{"compound": "Mn3 S2 Se1", "space_group": "Immm", "method": "r²SCAN", "calculated band gap [eV]": 1.54}
{"compound": "Ge1 Li2 O6 Te1", "space_group": "R3", "measured": "band gap 4.65 eV (powder, diffuse reflectance)", "method": "HSE06", "calculated band gap [eV]": 5.26}
{"compound": "Ge2SeS", "space_group": "Pmc21", "measured": "Ge2SeS (alloy, Pnma): band gap 1.28 eV (optical absorption)", "method": "HSE06", "calculated band gap [eV]": 1.60}
{"compound": "NdNiSb", "space_group": "P63/mmc", "method": "r²SCAN", "ΔHf [eV atom⁻¹]": -0.92}
{"compound": "AlB2-type magnesium diboride", "space_group": "P6/mmm", "system": "+1.6% strain along [0001], no Poisson relaxation", "measured": "unstrained MgB2 (AlB2 type, P6/mmm): resistivity 10 μΩ cm (300 K, clean sample)", "method": "PBEsol", "intrinsic resistivity at 300 K [μΩ-cm]": 6.4}
{"compound": "Rb2Po2O5", "space_group": "Pba2", "method": "PBE0", "volume per atom [Å3/atom]": 19.6}
{"compound": "α-hafnium nitride bromide", "system": "atomically thin sheet, 2-layer slab", "method": "PBE+D3(BJ)", "cleavage energy [J m⁻²]": 0.26}
{"compound": "I2 K1 Tl1", "space_group": "P-6m2", "method": "r²SCAN", "volumetric mass density [g cm⁻³]": 3.75, "cohesive energy [eV atom⁻¹]": 2.53}
{"compound": "Mo1 Nb2 Sn1", "space_group": "P42/mmc", "method": "r²SCAN", "magnetic moment [μ_B/atom]": 0.00}
{"compound": "B1 Ge1 Li1 O4", "space_group": "I-4", "system": "(001) biaxial strain, ε = +1.6%", "method": "PET-OMat-S (machine-learned potential)", "strain-induced change in total energy [meV/atom]": 2.046, "average in-plane normal stress (+ tensile, − compressive) [GPa]": 2.002}
{"compound": "K1 Nb1 O4 Sr1", "space_group": "P-1", "method": "r²SCAN", "volume per atom [Å3/atom]": 17.5}
{"compound": "Rb2AgCuF6", "space_group": "P4/mbm", "method": "r²SCAN", "maximum local magnetic moment [Bohr magnetons]": 0.71, "magnetization [T]": 0.00, "abs((N_↑ − N_↓)/(N_↑ + N_↓)) at EF [%]": 0.0, "FM stabilisation energy against the most favourable competing order [meV per magnetic atom]": -21}
{"compound": "Gd1 Zn1", "space_group": "Pm-3m", "measured": "volume 23.68 Å³/atom (diffraction)", "method": "PBE", "volume per atom [Å3/atom]": 23.4}
{"compound": "CrOBr (chromium oxybromide)", "system": "atomically thin sheet, constrained to the CrOCl lattice", "method": "r²SCAN", "lowest q = 0 optical phonon frequency ν_opt (minus sign if imaginary) [cm⁻¹]": 57.29}
{"compound": "B8 Hf1 Nb7 S8", "space_group": "P3m1", "method": "r²SCAN", "volume per atom [Å3/atom]": 14.8}
{"compound": "Be2PN3", "space_group": "Cc", "method": "derived from the RPA on formation and cohesion (on PBEsol's orbitals)", "E_form(RPA) normalised by the number of N atoms [eV]": -2.15}
{"compound": "Cr1 Li3 O5 Tc1", "space_group": "P1", "method": "r2SCAN+rVV10", "volumetric mass density [g cm⁻³]": 4.85, "energy above the convex hull of competing phases [meV/atom]": 43, "cohesive energy [eV atom⁻¹]": 5.12}
{"compound": "Na2 Nb1 O4 Rb1", "space_group": "I-42m", "method": "DD-r2SCANH with spin-orbit coupling", "lowest direct band-to-band transition energy minus band gap in DD-r2SCANH [eV]": 0.12}
{"compound": "alpha-magnesium antimonide", "measured": "band gap 0.82 eV (hexagonal)", "method": "GW (G0W0@LDA)", "calculated band gap [eV]": 0.53}
{"compound": "fcc Ir", "space_group": "Fm-3m", "system": "+2.25% shear strain between [001] and [110]", "measured": "unstrained Ir (Fm-3m): band gap 0 eV (a metal, no gap)", "method": "PBE", "calculated band gap [eV]": 0.00}
{"compound": "rock-salt sodium fluoride", "space_group": "Fm-3m", "system": "pressurized to 3 GPa", "measured": "NaF (Fm-3m) at ambient pressure: volume 12.44 Å³/atom (303 K, diffraction)", "method": "revPBE", "volume per atom [Å3/atom]": 12.8}
{"compound": "Ag1 H2 Rb1", "space_group": "I-42d", "method": "r²SCAN", "magnetic moment [μ_B/atom]": 0.00}
{"compound": "In1 Li1 Sn1 Te4", "space_group": "I-4", "method": "r2SCAN+rVV10", "volumetric mass density [g cm⁻³]": 5.12, "energy above the convex hull of competing phases [meV/atom]": 30, "cohesive energy [eV atom⁻¹]": 3.02}
{"compound": "V2O5", "space_group": "Fdd2", "measured": "V2O5 (Pmmn): density 3.35 g/cm³ (298 K), cohesive energy 5.68 eV per atom (atomization enthalpy at 298 K, from measured heats, thermochemical cycle)", "method": "r²SCAN", "volumetric mass density [g cm⁻³]": 2.16, "energy above the convex hull of competing phases [meV/atom]": 49, "cohesive energy [eV atom⁻¹]": 5.79}